Computed values

Task: estimate the r2SCAN+rVV10 result for a (001)-oriented NRhSr<sub>2</sub> surface [P4/mmm, #123] (Sr<sub>2</sub>N termination above Rh).
Answer: work function φ 2.67 eV

Task: estimate the r2SCAN meta-GGA result for K<sub>6</sub>Mo<sub>2</sub>O<sub>9</sub> [Fm-3m, #225].
Answer: bulk modulus K 30 GPa

Q: What does r2SCAN meta-GGA give for a (121)-oriented orthorhombic NiO<sub>3</sub>Sm surface (4 O termination above O)?
A: The scalar surface stress ½ Tr f (positive if tensile) is 2.2 N/m.

Q: What does r2SCAN+U+rVV10 give for Br<sub>6</sub>LiMo [C2/m, #12]?
A: The Mo quadrupolar coupling magnitude is 5.40 MHz and the highest zero-field quadrupole resonance frequency of the Mo nuclei is 1.62 MHz.

Task: estimate the r2SCAN meta-GGA result for NiPd2Pt2 [I4/mmm].
Answer: ρλ product along the least favorable axis 10.6 ×10⁻¹⁶ Ω m² and transport spin polarisation 10 %

Task: estimate the r2SCAN meta-GGA result for Cu<sub>4</sub>GaGe<sub>3</sub>Sr<sub>2</sub> [P-4m2, #115].
Answer: distance between the nearest copper and germanium atoms 2.47 Å, distance between the nearest copper and gallium atoms 2.50 Å and distance between the nearest strontium and germanium atoms 3.24 Å

Q: What does HSE06+D3 give for orthorhombic BiO<sub>4</sub>Ta?
A: The E<sub>f</sub> is -2.27 eV per atom.

Task: estimate the HSE06+SOC result for hole-type charge carriers in Se<sub>4</sub>SnSr<sub>3</sub> [P4/mmm, #123].
Answer: 300 K Seebeck coefficient when doped to 1e+18 carriers per cubic centimeter 415 uV/K, 300 K Seebeck coefficient when doped to 1e+19 carriers per cubic centimeter 219 uV/K and 300 K Seebeck coefficient when doped to 1e+20 carriers per cubic centimeter 52 uV/K

Q: What does r2SCAN meta-GGA give for Ba<sub>2</sub>GaGe<sub>3</sub>In<sub>4</sub> [P-4m2, #115]?
A: The density of states at the Fermi level is 0.26 per eV per atom.

Q: What does revTPSS give for Co<sub>2</sub>P<sub>2</sub>Y [I4/mmm, #139] ((100) plane strained biaxially by -2.4%)?
A: The DOS near E<sub>F</sub> (about ±0.2 eV) is 0.382 states/eV per atom, the spin polarization P close to the Fermi level is -0.47 % and the maximum local spin moment is 0.673 μ_B.

Q: What does r2SCAN with HSE06's shift give for amorphous AsTe (atomic ratio As:Te = 31:69) (remark: a learned potential made the glass)?
A: The RI at 1550 nm is 4.605.

Q: What does B3LYP give for Heusler GaNbNi<sub>2</sub> [Fm-3m, #225]?
A: The a-axis lattice constant is 6.004 Å.
Measurements on GaNbNi2 (Fm-3m) find a = 5.956 Å (experimental value quoted from Waki et al.).

Task: estimate the r2SCAN+rVV10 result for K2Pt(SH)6 [P-3].
Answer: average volume of potassium atoms by Bader partitioning 22.6 Å^3, average volume of platinum atoms by Bader partitioning 15.8 Å^3, average volume of hydrogen atoms by Bader partitioning 6.6 Å^3 and average volume of sulfur atoms by Bader partitioning 28.9 Å^3

Q: What does r2SCAN meta-GGA give for Fe<sub>5</sub>P<sub>3</sub>Tm [Pnma, #62]?
A: The distance between the nearest iron and phosphorus atoms is 2.27 Å and the distance between the nearest thulium and phosphorus atoms is 2.80 Å.

Q: What does r2SCAN+SOC give for hole-type charge carriers in Al<sub>3</sub>Ho [Pm-3m, #221] (remark: The undoped crystal's own electrons and holes change the coefficient by 10 μV/K or more up to 10²¹ per cm³ at 300 K, up to 10²¹ at 600 K and up to 10²¹ at 900 K, and the second set's often at heavier doping and lower temperature too. Those values, of which some even have their sign reversed, hang on the overlap, and on giving electrons and holes the same relaxation time. r2SCAN can close a real gap. In the DFT code and without spin-orbit coupling, HSE06 gives these bands no gap)?
A: The (S²σ/τ)_max at room temperature is 0.0028 ×10¹⁰ W/(m K² s).

Q: What does HSE06 hybrid DFT give for P<sub>2</sub>Zn [R3m, #160] ((11-20) biaxial strain, ε<sub>∥</sub> = +1%, ε<sub>⊥</sub> = 0)?
A: The calculated bandgap is 0.00 eV.
As measured, unstrained P2Zn (P41212) has a band gap of 2.14 eV (300 K, indirect absorption edge).

Task: estimate the r2SCAN+rVV10 result for I<sub>2</sub>K<sub>2</sub>SrTe [Ibam, #72].
Answer: vertical energy gap from the conduction band edge to the next band up 0.09 eV, minimum energy spacing between the highest and second-highest valence bands near the band edge 0.06 eV, minimum eigenvalue of the hole effective-mass tensor 0.42 m_0, absolute VBM offset between spin channels 0.00 eV and separation ΔE between the top valence band and the next lower band at the hole band edge 0.18 eV

Task: estimate the r2SCAN meta-GGA result for TiNb2Ga [P4/mmm].
Answer: cell volume per atom 16.8 Å3/atom

Task: estimate the r2SCAN meta-GGA result for Ni<sub>15</sub>Pt [P-6m2, #187].
Answer: DOS near E<sub>F</sub> (about ±0.4 eV) 1.333 states/eV per atom, spin polarization P close to the Fermi level -78.30 % and maximum local spin moment 0.819 μ_B

Q: What does DFT (PBEsol) give for CCa<sub>2</sub>Cu<sub>2</sub>Ge<sub>2</sub> [C2/m, #12]?
A: The softest optical mode frequency at q = 0 (negative if unstable) is 82.66 cm-1.

Task: estimate the r2SCAN with HSE06 band edges result for substitutional Cl on the O site (Cl<sub>O</sub>) in O<sub>8</sub>Sr<sub>6</sub>Zr [Fm-3m, #225] (24e site, x = 0.21, y = 0, z = 0, in the growth limit that most favours the defect) (remark: further charges may be stable).
Answer: E<sub>form</sub> at the VBM (q = +1) -3.22 eV and E<sub>form</sub> at the VBM (q = 0) 1.57 eV

Q: What does HSE06+SOC give for Ag<sub>3</sub>CsSe<sub>2</sub> [C2/m, #12]?
A: The intrinsic Seebeck coefficient at 600 K with DOS scattering is -778 uV/K and the intrinsic Seebeck coefficient at 900 K with DOS scattering is -523 uV/K.

Q: What does r2SCAN meta-GGA give for the (012) surface of AlSiP3 [Pnma] (remark: may be polar)?
A: The surface formation energy is 0.88 J/m2.

Task: estimate the r2SCAN+rVV10 result for the NiAl(110)/MoSi<sub>2</sub>(110) interface.
Answer: W<sub>sep</sub> 3.39 J/m2, work of adhesion (limited to the metal's work of cohesion) 3.39 J/m2, contact angle θ 46 deg and interfacial distance 2.16 Å

Q: What does r2SCAN+rVV10 give for K<sub>6</sub>Na<sub>6</sub>C<sub>28</sub>H<sub>9</sub> [P3, #143]?
A: The magnetization M is 0.00 μB/atom.

Task: estimate the r2SCAN meta-GGA result for Np<sub>3</sub>Si<sub>2</sub> [P4/mbm, #127].
Answer: cell volume per atom 24.0 Å3/atom

Q: What does r2SCAN+SOC give for n-type carriers in AsGa [P4<sub>2</sub>/mnm, #136] (remark: The undoped crystal's own electrons and holes change the coefficient by 10 μV/K or more up to 10¹⁸ per cm³ at 900 K, and the second set's often at heavier doping and lower temperature too. Those values hang on the gap, and on giving electrons and holes the same relaxation time. r2SCAN usually makes a gap too narrow. HSE06 gives these bands a gap of 1.24 eV)?
A: The 300 K Seebeck coefficient when doped to 1e+18 carriers per cubic centimeter is -372 uV/K, the 300 K Seebeck coefficient when doped to 1e+19 carriers per cubic centimeter is -185 uV/K and the 300 K Seebeck coefficient when doped to 1e+20 carriers per cubic centimeter is -59 uV/K.

Task: estimate the r2SCAN+rVV10 result for CuFO<sub>2</sub> [C222<sub>1</sub>, #20].
Answer: K/G 2.00, speed of longitudinal sound waves 5.15 km/s, transverse acoustic velocity 2.82 km/s, v<sub>m</sub> 3.15 km/s, θ<sub>D</sub> 432 K and minimal lattice thermal conductivity (k<sub>min</sub>) 1.3 W/mK

Task: estimate the r2SCAN+rVV10 with HSE06 band edges result for substitutional Sb on the Sn site (Sb<sub>Sn</sub>) in Ag<sub>2</sub>S<sub>2</sub>SeSn [Cmc2<sub>1</sub>, #36].
Answer: ZPL (h⁺ capture at q = 0) 0.53 eV, reorganization energy for hole capture by the q = 0 defect 0.17 eV, average vibrational quantum for hole capture by a center of charge 0 18 meV, lower bound on the Huang–Rhys factor S for hole capture in charge state 0 10.0, classical nonradiative hole-trapping barrier (defect charge 0 before capture) 0.18 eV and PL band maximum ħω_max for radiative capture of a VBM hole in charge state 0 0.36 eV

Task: estimate the r2SCAN+rVV10 result for BaO<sub>7</sub>P<sub>2</sub>Pt [Pnna, #52].
Answer: cell volume per atom 14.4 Å3/atom

Q: What does r2SCAN meta-GGA give for CaIrZn [Imma]?
A: The bulk modulus K is 112 GPa.

Task: estimate the optB88-vdW result for IrTa [Pmma, #51].
Answer: DOS near E<sub>F</sub> (about ±0.4 eV) 0.775 states/eV per atom